Calculated properties

Task: estimate the r2SCAN+D3(BJ) result for ordered GaSe0.625S0.375 [P3m1] (under biaxial strain of -1% in the (0001) plane).
Answer: lattice constant a 3.652 Å, density 4.736 g/cm³, mean distance to the nearest neighbour 2.398 Å, shortest distance from S to its first shell of neighbours 2.348 Å and longest distance from S to its first shell of neighbours 2.349 Å

Q: What does r2SCAN give for La3Cu4Au2 [C2/m]?
A: The mean Bader charge (La) is 1.53 e, the mean Bader charge (Cu) is -0.53 e and the mean Bader charge (Au) is -1.23 e.

Q: What does r2SCAN give for HoVO4 [I41/a] (remark: 4f levels left out)?
A: The gap slope with pressure is 4.6 meV/GPa, the calculated gap slope with log volume is -0.75 eV, the calculated least direct gap slope with log volume is -0.75 eV and the hydrostatic bulk modulus is 163 GPa.
In the lab, HoVO4 (I41/a) shows a bulk modulus of 160 GPa (powder, high-pressure XRD in argon).

Task: estimate the r2SCAN+rVV10 result for BiTeI [P3m1] (T = 300 K).
Answer: lattice thermal conductivity 2.3 W/(m K), isotopically pure lattice thermal conductivity 2.3 W/(m K), lattice thermal conductivity in 100 nm grains 1.7 W/(m K), lattice thermal diffusivity 2.2 mm²/s, isochoric heat capacity 1.06 MJ/(m³ K) and heat capacity weighted anharmonic linewidth percent of frequency 1.6
When BiTeI (P3m1) is measured, the thermal conductivity is 1 W/(m K) (polycrystal, 300 K, less the electrons' part, laser flash with Dulong-Petit heat capacity).

Q: What does r2SCAN+rVV10 shifted to the HSE06 gap give for C16H14N2O4Zn [P-1]?
A: The onset of direct absorption at 1 per μm is 4.81 eV, the calculated onset above band gap is 0.31 eV, the onset of direct absorption at 10 per μm is 5.50 eV, the direct absorption at 589 nm is 0.00 per μm and the efficiency of an ideal solar cell 0.5 μm thick by direct absorption is 0.0 %.

Q: What does HSE06 give for a vanadium-for-aluminum substitution (4-fold site) in rhombohedral Al4C3 [R-3m] (substitution level 1/36)?
A: The calculated widest gap near the Fermi level is 1.288 eV, the calculated gap between filled and empty levels is 1.288 eV, the net spin moment of the cell is 2 μB and the largest spin moment on one atom is 1.485 μB.
In the lab, undoped Al4C3 (R-3m) shows a band gap of 3.0 eV (approximate value).

Task: estimate the r2SCAN+U result for Ti3O4 [Pmmm].
Answer: density 4.57 g/cm³ and energy above competing phases 71 meV/atom

Q: What does PBEsol give for PbSrTi2O6 [I-42m] (pressure: 4 GPa)?
A: The lattice constant a is 5.477 Å, the lattice constant c is 7.794 Å, the density is 6.911 g/cm³, the mean distance to the nearest neighbour is 2.082 Å and the mean distance from the Pb site to its 12 nearest neighbours is 2.746 Å.

Q: What does HSE06 give for chalcopyrite BeSiAs2 [I-42d]?
A: The calculated band gap is 1.66 eV.

Task: estimate the r2SCAN result for Dy2CdGe2 [P4/mbm].
Answer: field gradient Vzz (Cd) -3.76 ×10²¹ V/m², field gradient's asymmetry (Cd) 0.00, field gradient Vzz (Ge) -11.4 ×10²¹ V/m², field gradient's asymmetry (Ge) 0.38, quadrupole coupling size (Ge) 54.2 MHz and highest NQR line (Ge) 8.93 MHz

Q: What does r2SCAN+rVV10, from the Fermi surface give for TiWO4 [C2/m]?
A: The mean plasma frequency is 0.77 eV.

Q: What does HSE06 give for a thin (10-10)-oriented layer of CaMgAu2 (approximately 9 Å thick, indexed in the ordered unit cell, with Zn on the outermost Au sites)?
A: The density of states within about 0.2 eV of the Fermi level is 0.488 states/eV per atom.